Calculated properties

[WC] Mg2C3 (dimagnesium tricarbide) (No. 12) (remark: doubtful: it includes the strain energy of another functional's geometry): formation energy = 0.18 eV/atom [experiment: Mg2C3 (Pnnm): formation enthalpy 79.5 kJ/mol, or 0.165 eV/atom (298 K)]
[DFT (r2SCAN)] LiInP2O7 (P21), at 300 K: cubic forces at classical thermal displacements percent of harmonic = 13, four phonon percent of heat carrying phonons scattering = 28, tunnelling percent of conductivity = 11
[PET-OMat-S (machine-learned potential)] MgWRh2 (No. 123), (110) face, film thickness 8.1 Å: surface energy = 2.03 J/m2
[r2SCAN+U] SrV4O9 (No. 85): volume = 13.3 Å³/atom [experiment: volume 13.19 Å³/atom (diffraction)]
[hybrid DFT (HSE06)] KNdW2O8 (potassium neodymium double tungstate) (No. 12), (11-1) face, O-terminated, with O, O and WO2 beneath, from the bulk band edges (remark: 4f levels left out): surface electron affinity = 2.66 eV
[r2SCAN+rVV10] Sr(BF4)2 (P-3m1): formation energy = -3.47 eV/atom [experiment: Sr(BF4)2 (phase not stated): formation enthalpy -921 kcal/mol (298 K)]
[DFT (r2SCAN)] YSiF7 (No. 4) (remark: signs depend on the cell's orientation): piezoelectric strain coefficient (d34) = 0.2 pC/N, piezoelectric strain coefficient (d36) = -0.1 pC/N
[HSE06 with spin–orbit coupling] Hg2CdS3 (No. 9): undoped carriers of each sign (600 K) = 2.2e+15 per cm³, undoped carriers of each sign (900 K) = 9e+16 per cm³
[DFT (r2SCAN)] Sc2Mn3Si4 (P21/c): states at the Fermi level = 0.46 per eV per atom
[DFT (r2SCAN)] cubic Y2O3 (Ia-3), N on O's site next to a vacancy of Y: transition level above valence band (+4/+2) = 0.01 eV, transition level above valence band (+2/+1) = 1.36 eV, transition level above valence band (+1/0) = 1.61 eV, transition level above valence band (0/-3) = 2.45 eV
[DFT (r2SCAN)] CaPtAgAl5 (No. 44): permittivity at 633 nm (ε1) = 0.76, permittivity at 633 nm (ε2) = 23
[DFT (r2SCAN)] V2CuSn (C2/m): volume = 15.4 Å³/atom
[hybrid DFT (HSE06)] Mg6HfO8 (No. 225): bulk modulus = 137 GPa
[DFT (r2SCAN)] Rb2Rh2Cu4P5 (No. 139): bulk modulus = 56 GPa
[r2SCAN with HSE06 band edges] NbRhGe (No. 216), P_Ge, in the growth regime where the defect forms most readily (remark: further charges may be stable): formation energy with Fermi level in mid gap = 0.46 eV
[hybrid DFT (HSE06)] Ba4FeCuO6 (No. 12): volume = 17.5 Å³/atom
[r2SCAN+rVV10] Sr7SnP6 (No. 72): electron density of states mass = 0.28 m_e, effective density of conduction states at 300 K = 3.8e+18 per cm³, distance to the next conduction band = 0.43 eV, hole mass = 2.4 m_e, hole density of states mass = 3.9 m_e, effective density of valence states at 300 K = 1.9e+20 per cm³
[CAM-B3LYP] spinel cadmium selenochromite (No. 227), r2SCAN-optimized structure: computed band gap = 3.81 eV [experiment: band gap 1.32 eV (spinel)]
[r2SCAN+rVV10] Ba2YTe3 (No. 12): electrons per atom (filled shells, Ba 5p) = 6.0, band centre from the Fermi level (filled shells, Ba 5p) = -14.70 eV, electrons per atom (filled shells, Y 4d) = 2.0, electrons per atom (filled shells, Te 5s) = 1.8, band centre from the Fermi level (filled shells, Te 5s) = -11.99 eV, electrons per atom (filled shells, Te 5p) = 5.1
[PET-OMat-S (machine-learned potential)] Hf2IrCu (Fm-3m): volume = 17.3 Å³/atom
[r2SCAN+rVV10] C14H13AgBF4N5 (No. 2): electron effective mass = 12.00 m_e
[evGW0] K3BAs2 (No. 15): computed band gap = 2.89 eV
[r2SCAN+U+rVV10] Ba2NiCl6 (No. 14): Neel temperature = 3.2 K, mean field temperature = 4.2 K, Curie Weiss temperature = -4.5 K, magnon bandwidth = 1.1 meV, fastest magnon speed = 0.83 km/s, slowest magnon speed = 0.52 km/s
[DFT (r2SCAN)] Mg6PtGa2 (No. 189): interband ε2 (3 eV) = 11, interband ε2 (5 eV) = 2.8
[r2SCAN with HSE06 band edges] Dy deposited on CdTe(110) (remark: this method failed a lab check: a barrier's change between two contacts on one III–V crystal; this method failed a lab check: a barrier's change between two nitrides or other such compounds on Si or Ge; 4f levels left out): electron barrier = -0.12 eV, hole barrier = 1.37 eV
[r2SCAN+rVV10] Sn4SbTeSe2 (No. 10): band centre from the Fermi level (filled shells, Sb 5p) = -2.65 eV, electrons per atom (filled shells, Te 5s) = 1.8, band centre from the Fermi level (filled shells, Te 5s) = -11.55 eV, electrons per atom (filled shells, Te 5p) = 4.3, band centre from the Fermi level (filled shells, Te 5p) = -3.08 eV, electrons per atom (filled shells, Se 4p) = 4.4
[SCAN] hexagonal molybdenum monophosphide: formation energy = -0.65 eV/atom
[r2SCAN+U] Sr2V0.5Ti0.5O4 (No. 139), random solid solution: mixing energy = -1.9 meV/atom, interaction parameter = -0.054 eV per shared site, net spin moment = 0.00 μB/atom, density = 5.08 g/cm³, volume above Vegard's law = 0.0 %
[DFT (r2SCAN)] Ho3CuSiS7 (P63), (11-20) surface, ending in Ho over HoS, from the bulk band edges (remark: 4f levels left out): surface electron affinity = 2.49 eV
[DFT (r2SCAN)] GdBi2O4Br (No. 123), 600 K: median speed (heat carriers along the best direction) = 1.9 km/s, median lifetime (heat carriers along the best direction) = 6.5 ps
[HISS] CsRbGeBrCl3 (No. 44): volume = 34.9 Å³/atom
[DFT (r2SCAN)] MnAu3Zn (P21/m): shear modulus = 27.3 GPa, Young's modulus = 76.6 GPa, Poisson ratio = 0.40, density = 14.4 g/cm³, hydrostatic bulk modulus = 129 GPa, universal anisotropy index = 4.1